DFT results

Calculations on rhombohedral Cu3ScSe3 (space group R-3, No. 148) with HSE06 yield a calculated band gap of 1.68 eV. Calculations on K3MoF7 (space group Cm) with HSE06 yield a calculated band gap of 3.88 eV. As measured, CdGa2S4 (I-4) has a band gap of 3.4 eV (indirect, optical absorption). With B3LYP, we obtain for defect chalcopyrite CdGa2S4 (on the r2SCAN structure) a calculated band gap of 3.56 eV. Calculations on trigonal Ba2Cd2O2SeTe (space group P3m1, No. 156) with HSE06 yield a calculated band gap of 1.73 eV. With HSE06, we obtain for monoclinic CuPa2S6Tl2 (space group C2/m, No. 12) a calculated band gap of 0.99 eV. With HSE06, we obtain for hexagonal N2WZn (space group P6_3/mmc, No. 194) a calculated band gap of 0.00 eV. In the lab, As2Ca2Cd (Cmc21) shows a band gap of 1.0 eV (UV/vis absorption). Calculations on orthorhombic As2Ca2Cd (space group Cmc2_1, No. 36) with HSE06 yield a calculated band gap of 1.63 eV. Experiment gives Lu2O5Si (C2/c) an optical gap of 6.6 eV (8 K). Calculations on X1-Lu2O5Si with r2SCAN yield a calculated band gap of 5.23 eV. With HSE12, we obtain for YAgGa2Al (space group F222) a calculated band gap of 0.00 eV. With LDA, we obtain for wolframite InO4Ta (-1% biaxial strain in the (001) plane) a calculated band gap of 3.52 eV. Calculations on monoclinic Be3Na4O5 (space group C2/c, No. 15) with HSE06 yield a calculated band gap of 5.00 eV. Calculations on monoclinic C14H18 (space group P2_1/c, No. 14) with HSE06 yield a calculated band gap of 5.38 eV. Calculations on cristobalite-type BAsO4 (space group I-4) with an optimally tuned hybrid with spin-orbit coupling yield a calculated band gap of 8.62 eV. With HSE06, we obtain for Hg2Zn3Se4Te (space group R3m) (at 8 GPa) a calculated band gap of 0.81 eV. Calculations on rhombohedral C4O12SrZn3 (space group R32, No. 155) with r2SCAN yield a calculated band gap of 4.59 eV. Calculations on tetragonal MnPPt (space group P4/nmm, No. 129) with BEEF-vdW yield a calculated band gap of 0.00 eV. Calculations on orthorhombic LaRuSi2 (space group Cmcm, No. 63) (on the lattice of LaFeSi2) with r2SCAN yield a calculated band gap of 0.00 eV. Calculations on monoclinic GaIn5Se6 (space group Cm, No. 8) (+2% biaxial strain in the (001) plane, other dimensions held) with N12-SX yield a calculated band gap of 0.98 eV. With r2SCAN+U+rVV10, we obtain for C7H11NNiO8 (space group P-1) a calculated band gap of 2.66 eV. With HSE06, we obtain for RbNaInBr3 (space group P21/m) a calculated band gap of 3.70 eV. Calculations on orthorhombic ordered InI0.25Cl0.75 (space group Cmmm, No. 65) with HSE06 yield a calculated band gap of 1.40 eV. With r2SCAN, we obtain for tetragonal LaMnPdSi2 (space group I-4m2, No. 119) a calculated band gap of 0.00 eV. Calculations on orthorhombic AlK3P2 (space group Ibam, No. 72) (+0.8% biaxial strain in the (001) plane) with vdW-DF-cx yield a calculated band gap of 0.99 eV. With HSE06, we obtain for monoclinic CeKS4V (space group P2_1/m, No. 11) a calculated band gap of 1.43 eV. With GW (G₀W₀@r2SCAN), we obtain for CsBe4As3 (space group P4/mmm) a calculated band gap of 1.33 eV. With r2SCAN, we obtain for Ac2O3 (space group Pbcn) a calculated band gap of 3.66 eV. Measurements on unstrained RuAs2 (Pnnm) find an optical gap of 0.8 eV (300 K, direct, approximate). Calculations on marcasite-type RuAs2 (space group Pnnm) (+2% uniaxial strain along [001]) with PBE0 (remark: doubtful: the k-points may have missed a band edge, or a crossing of bands) yield a calculated band gap of 1.77 eV. With HSE06, we obtain for cubic Ba2CrO6Sb (space group Fm-3m, No. 225) a calculated band gap of 2.73 eV. With PBEsol, we obtain for orthorhombic CdCs2Pb (space group Cmcm, No. 63) a calculated band gap of 0.22 eV. Experimentally, MnO3Tb (Pnma) has a smallest direct gap of 1.7 eV (single crystal, 295 K, ellipsometry). With optB86b-vdW, we obtain for orthorhombic MnO3Tb (space group Pnma, No. 62) (remark: 4f levels left out) a calculated band gap of 0.48 eV. Experiment gives HfO3Pb (perovskite, Pbam) a band gap of 3.4 eV (optical measurement). With DD-RSH-CAM, we obtain for rhombohedral HfO3Pb (space group R-3, No. 148) a calculated band gap of 4.73 eV. With HSE06, we obtain for monoclinic Co3RhSe8 (space group C2/m, No. 12) a calculated band gap of 0.00 eV.